Simulation summary

When a film with its surfaces parallel to the (001) planes of CoTh (film thickness ~8 Å) is calculated with PBEsol, the density of states within about 0.2 eV of the Fermi level is 0.910 states/eV per atom.
When Zr3Se4Te2 in P3m1 is calculated with optPBE-vdW, the density of states within about 0.2 eV of the Fermi level is 0.224 states/eV per atom.
When NaAuTe2 in C2/m (+2% biaxial strain in the (001) plane) is calculated with LDA, the density of states within about 0.2 eV of the Fermi level is 0.193 states/eV per atom and the mean Fermi velocity is 8.008 10⁵ m/s.
We ran r2SCAN on NiP in Cmcm (remark: doubtful: the average over energy may be far from the value at the Fermi level itself, and can even change the other way) and found that its density of states within about 0.2 eV of the Fermi level is 0.389 states/eV per atom.
When Nb5Te4 in I4/m (+2% uniaxial strain along [001]) is calculated with r2SCAN, the density of states within about 0.2 eV of the Fermi level is 0.611 states/eV per atom and the uniaxial stress, positive in tension is 0.974 GPa.
We ran BLYP on Ga2Ir2YMg in P-3m1, no. 164 ((0001) in-plane biaxial strain of +1%) and found that its density of states within about 0.2 eV of the Fermi level is 0.303 states/eV per atom.
We ran WC on Fe3Ge in Pm-3m, no. 221 (+2% axial strain in the [001] direction) and found that its density of states within about 0.2 eV of the Fermi level is 0.773 states/eV per atom, its mean Fermi velocity is 2.325 10⁵ m/s, its spin polarisation near the Fermi level is -61.61 % and its largest spin moment on one atom is 2.151 μB. Measurements on unstrained Fe3Ge (Pm-3m) find an ordered moment of 2.2 μB (for Fe, magnetization and Mossbauer spectroscopy).
We ran HSE06 on Au3Hf2Mg in P4/mmm, no. 123 (at 5 GPa) and found that its density of states within about 0.2 eV of the Fermi level is 0.592 states/eV per atom.
When ordered HgS0.25Te0.75 in R3m, no. 160 (using the Cd4STe3 cell parameters) is calculated with LDA, the density of states within about 0.2 eV of the Fermi level is 0.067 states/eV per atom.
We ran PBEsol+SOC on ReCo2Si in Fm-3m (on the lattice of MnCo2Si) and found that its density of states within about 0.2 eV of the Fermi level is 1.558 states/eV per atom, its largest spin moment on one atom is 0.389 μB and its largest orbital moment on one atom, in size is 0.044 μB.
When Ta2SiB in P6_3/mmc, no. 194 is calculated with r2SCAN, the density of states within about 0.2 eV of the Fermi level is 0.381 states/eV per atom.
When TiV2SiC4 in P3m1, no. 156 is calculated with r2SCAN, the density of states within about 0.2 eV of the Fermi level is 0.464 states/eV per atom.
We ran OFR2 on NbO-type tungsten mononitride ((001) in-plane biaxial strain of +1%) and found that its density of states within about 0.2 eV of the Fermi level is 0.288 states/eV per atom, its energy relative to the unstrained cell is 6.069 meV/atom and its mean in-plane stress, positive in tension is 8.673 GPa.
When Fe3Ta2Zr in P4/mmm, no. 123 is calculated with OFR2, the density of states within about 0.2 eV of the Fermi level is 0.672 states/eV per atom, the spin polarisation near the Fermi level is 60.26 % and the largest spin moment on one atom is 1.082 μB.
We ran HSE06 on ScMg6Ca in P-6m2, no. 187 (using the CaMg6Y cell parameters) and found that its density of states within about 0.2 eV of the Fermi level is 0.662 states/eV per atom.
We ran r2SCAN on Zr3Mo2 in R-3m and found that its density of states within about 0.2 eV of the Fermi level is 0.936 states/eV per atom, its Drude plasma energy (mean over directions) is 3.972 eV, its Drude plasma energy (along c) is 4.615 eV, its resistivity times mean free path, ρλ (mean over directions) is 11.82 10⁻¹⁶ Ω m², its resistivity times mean free path, ρλ (in the basal plane) is 13.89 10⁻¹⁶ Ω m² and its resistivity times mean free path, ρλ (along c) is 9.112 10⁻¹⁶ Ω m².
When ordered BaSi0.25Ge0.75 in Cm, no. 8 is calculated with r2SCAN+SOC, the density of states within about 0.2 eV of the Fermi level is 0.283 states/eV per atom.
We ran HSE12 on In2AuPd in P-3m1, no. 164 and found that its density of states within about 0.2 eV of the Fermi level is 0.352 states/eV per atom, its mean Fermi velocity is 10.74 10⁵ m/s, its shear modulus (Hill average) is 11.61 GPa, its Young's modulus (Hill average) is 33.39 GPa, its elastic constant C11 is 92.91 GPa and its elastic constant C12 is 90.98 GPa.
We ran r2SCAN on CuPtSr2 in R3m, no. 160 (using the Sr2NiCu cell parameters) and found that its density of states within about 0.2 eV of the Fermi level is 0.704 states/eV per atom and its mean Fermi velocity is 4.510 10⁵ m/s.
When AlCo4Nb in F-43m, no. 216 is calculated with MS-PBEl, the density of states within about 0.2 eV of the Fermi level is 1.118 states/eV per atom.
When Ru3WTi4 in P4/mmm, no. 123 is calculated with HSE06, the density of states within about 0.2 eV of the Fermi level is 0.377 states/eV per atom.
When AuSrAs in P-6m2, no. 187 ((0001) in-plane biaxial strain of -1.2%) is calculated with LDA (VWN), the density of states within about 0.2 eV of the Fermi level is 0.270 states/eV per atom and the mean Fermi velocity is 3.834 10⁵ m/s.
We ran PBEsol on ZnNi3S4 in P-43m and found that its density of states within about 0.2 eV of the Fermi level is 0.857 states/eV per atom, its shear modulus (Hill average) is 24.34 GPa, its Young's modulus (Hill average) is 63.23 GPa, its elastic constant C11 is 90.24 GPa, its elastic constant C12 is 33.45 GPa and its elastic constant C44 is 21.96 GPa.
When VNbN2 in P3m1, no. 156 is calculated with PBEsol, the density of states within about 0.2 eV of the Fermi level is 0.527 states/eV per atom, the mean Fermi velocity is 2.751 10⁵ m/s, the shear modulus (Hill average) is 40.55 GPa, the Young's modulus (Hill average) is 115.3 GPa, the elastic constant C11 is 270.3 GPa and the elastic constant C12 is 207.5 GPa.
We ran HSE12s on RuO2 in P42/mnm and found that its density of states within about 0.2 eV of the Fermi level is 0.128 states/eV per atom.
We ran LDA on WAu2Ni2 in C2/m and found that its density of states within about 0.2 eV of the Fermi level is 0.425 states/eV per atom.
When In4GeO3 in I4/mmm, no. 139 is calculated with r2SCAN, the density of states within about 0.2 eV of the Fermi level is 0.290 states/eV per atom.
We ran PBEsol on Al2ZnPt5 in Cmmm, no. 65 and found that its density of states within about 0.2 eV of the Fermi level is 0.166 states/eV per atom, its shear modulus (Hill average) is 95.47 GPa, its Young's modulus (Hill average) is 251.4 GPa, its Poisson's ratio (Hill average) is 0.317, its longitudinal speed of sound in a polycrystal is 4.736 km/s and its transverse speed of sound in a polycrystal is 2.453 km/s.
We ran HSE06 on Ru3Ta5(110) in P4/mmm, no. 123 (d_slab = 4.5 Å) (remark: doubtful) and found that its density of states within about 0.2 eV of the Fermi level is 0.806 states/eV per atom.
We ran r2SCAN on IrZrSi in P-62m, no. 189 and found that its density of states within about 0.2 eV of the Fermi level is 0.432 states/eV per atom.
We ran BEEF-vdW on ordered Hf0.5Zr1.5Au in P4mm, no. 99 and found that its density of states within about 0.2 eV of the Fermi level is 0.529 states/eV per atom.
We ran vdW-DF2 on Rb2CuTlF6 in Fm-3m and found that its density of states within about 0.2 eV of the Fermi level is 0.372 states/eV per atom and its largest spin moment on one atom is 0.000 μB.